Computed values

We ran r2SCAN+rVV10 on MnSnS4 (space group P2/m) and found that its ΔHf is -0.61 eV atom⁻¹.
We ran r2SCAN on NaGaWO5 (space group C2/c) and found that its electron effective mass m* is 1.10 m_0.
We ran MS2 on MgZnAl (space group P-62m) and found that its density of states within about 0.4 eV of the Fermi energy is 0.339 states/eV per atom.
When the 193Ir nuclear gamma resonance (NGR) spectrum of IrPdPt (space group C2/m) is calculated with r2SCAN, the Ir Mössbauer isomer shift with respect to iridium metal is -0.20 mm/s.
When 12R-Rb2LiFeF6 is calculated with r2SCAN+U and HSE06, the frequency of the strongest IR mode is 436 cm^-1, the infrared intensity IIR of the strongest IR-active phonon is 527 km/mol, the total integrated IR intensity is 2525 km/mol and the frequency of the highest polar LO mode is 563 cm^-1.
We ran HSE06 on a randomly substituted solid solution of Fe0.5Sc0.5F3 (space group R-3c) and found that its calculated band-gap energy is 5.44 eV.
When Sr2GeS8O28 (space group P21/c) is calculated with r2SCAN, the bulk/shear modulus ratio is 1.55, the longitudinal speed of sound is 3.98 km s⁻¹, the shear sound velocity is 2.34 km s⁻¹, the Debye sound velocity vD is 2.59 km s⁻¹, the ΘD is 318 K and the theoretical minimum κL is 0.81 W m-1 K-1.
We ran r2SCAN+rVV10 on LiHgGaCl4 (space group C2/m) and found that its distance to the convex hull is 98 meV/atom, its E_coh is 2.85 eV atom⁻¹, its theoretical density is 3.72 g/cm^3 and its formation energy E_f calculated with spin–orbit coupling (SOC) is -1.315 eV atom⁻¹.
When Sr2CuO2I2 (space group I4/mmm) is calculated with r2SCAN+rVV10, the shear modulus of elasticity is 24.8 GPa, the Young's modulus is 60.8 GPa, the Poisson's ratio is 0.22, the theoretical density is 5.44 g/cm^3, the bulk modulus (K) is 27.5 GPa and the universal anisotropy is 2.8.
When Hg2Mo2O7 (space group P2/c) is calculated with r2SCAN, the ΔHf is -1.63 eV atom⁻¹.
When Zr5Fe4Ru (space group P4/mmm) is calculated with r2SCAN, the elastic stiffness constant C11 is 283 GPa, the elastic stiffness constant C12 is 74.1 GPa, the elastic stiffness constant C13 is 68.0 GPa, the elastic stiffness constant C33 is 275 GPa, the elastic stiffness constant C44 is 41.3 GPa and the elastic stiffness constant C66 is 54.1 GPa.
We ran r2SCAN on Li4InTcO6 (space group C2) and found that its distance to the convex hull is 59 meV/atom, its E_coh is 4.60 eV atom⁻¹ and its theoretical density is 4.79 g/cm^3.
When NbIr2Al5 (space group I4/mmm) is calculated with MACE-MPA-0 (machine-learned potential), the K0 is 151 GPa.
When Ba3Sr3As4P2 (space group P-62m) is calculated with r2SCAN and r2SCAN+rVV10 (remark: signs depend on the cell's orientation), the ionic Pockels coefficient r11 is 0.86 pm/V.
When C2H9GaN2 (space group Cc) is calculated with r2SCAN+rVV10, the atomic volume is 8.9 Å³/atom. Measurements on C2H9GaN2 (Cc) find a volume of 9.68 Å³/atom (173 K, diffraction).
When Rb2Li4BiSb (space group Pmm2) is calculated with r2SCAN+rVV10, the a-axis hole effective mass is 0.17 m_0, the hole effective mass along [010] is 0.75 m_0 and the c-axis hole effective mass is 13 m_0.